WC-type NNb was studied in revPBE, where its volume equals 11 Å³/atom. In the lab, it shows a volume of 10.44 Å³/atom (diffraction).

tetragonal AlGaZnZr [I4/mmm] was studied in DFT (r2SCAN), where its density equals 6.19 g/cm³, its cohesive energy equals 3.86 eV/atom and its states at Fermi level equals 0.296 per eV per atom.